According to HSE06, barium yttrium zinc oxide (BaY2ZnO5) (Pnma) has a theoretical direct band gap of 4.71 eV and a theoretical band gap in the presence of spin-orbit coupling of 4.71 eV.

At the HSE06 level, zinc-blende GaP (F-43m) shows a theoretical direct band gap of 2.79 eV. As measured, it has a smallest direct gap of 2.77 eV (298 K, spectroscopic ellipsometry).

According to r²SCAN, K3PO4 (Pnma) has a theoretical direct band gap of 4.76 eV.

At the HSE06 level, Mn2P5O15 (P2/c) shows a theoretical direct band gap of 0.16 eV.

According to HSE06, scheelite-type PbWO4 (I4_1/a) has a theoretical direct band gap of 4.55 eV and a theoretical band gap in the presence of spin-orbit coupling of 4.17 eV. As measured, PbWO4 (I41/a) has a band gap of 3.9 eV (scheelite) and a band gap of 4.7 eV (thermoluminescence and photocurrent).

According to HSE06, cesium uranium tungsten oxide (Cs2U3WO12) (C2/m) has a theoretical direct band gap of 2.91 eV.

According to HSE06, barium tungsten nitride (Ba3WN4) (Pmn2_1) has a theoretical direct band gap of 2.69 eV, a theoretical band gap in the presence of spin-orbit coupling of 2.53 eV and a theoretical SOC-corrected minimum direct gap of 2.68 eV.

According to HSE06, samarium tantalum oxide (SmTaO4) (P2/c) (remark: 4f levels left out) has a theoretical direct band gap of 6.04 eV, a theoretical band gap in the presence of spin-orbit coupling of 5.58 eV and a theoretical SOC-corrected minimum direct gap of 5.99 eV. When SmTaO4 (C2/c) is measured, the optical gap is 3.68 eV (diffuse reflectance).

According to HSE06, Li2CoCrS4 (C2/m) has a theoretical direct band gap of 2.01 eV.

According to HSE06, Ba2PaN3 (C2/m) has a theoretical direct band gap of 1.44 eV, a theoretical band gap in the presence of spin-orbit coupling of 1.28 eV and a theoretical SOC-corrected minimum direct gap of 1.29 eV.

According to HSE06, Ba2MnPoO6 (Fm-3m) has a theoretical direct band gap of 1.08 eV.

According to HSE06, (C10H6)(C8H4N2) (P-1) has a theoretical direct band gap of 3.46 eV and a theoretical band gap in the presence of spin-orbit coupling of 3.43 eV.